Computed values

| formula | space group | case | theory | remark | result | measured |
|---|---|---|---|---|---|---|
| beta-BiTaO₄ | - | Ce dopant on a Ta site (site 1 of 2), 1 in 4 | DD-PBE0 | doubtful: the run may have ended in a false, metastable or unconverged electronic or spin state | theoretical max. energy gap near EF 2.226 eV; theoretical gap between the highest occupied and lowest unoccupied levels 0.000 eV; total spin moment per cell 0.500 μ_B; maximum local spin moment 0.124 μ_B | undoped BiTaO4 (P-1): band gap = 3.06 eV (powder, UV-vis diffuse reflectance) |
| Ba₂CdSe₃ | #62 | temperature: 300 | r2SCAN+rVV10 | - | κph ∥ c (300 K, BTE, r2SCAN) 1.05 W/(m K) | - |
| GaCrO3 | C2/m | - | HSE06 hybrid DFT | - | theoretical energy band gap 4.55 eV | - |
| IrNi₃Ge₂Si₂ | #6 | - | DFT-LDA | doubtful: it includes the strain energy of another functional's geometry | formation energy per atom -0.49 eV per atom | - |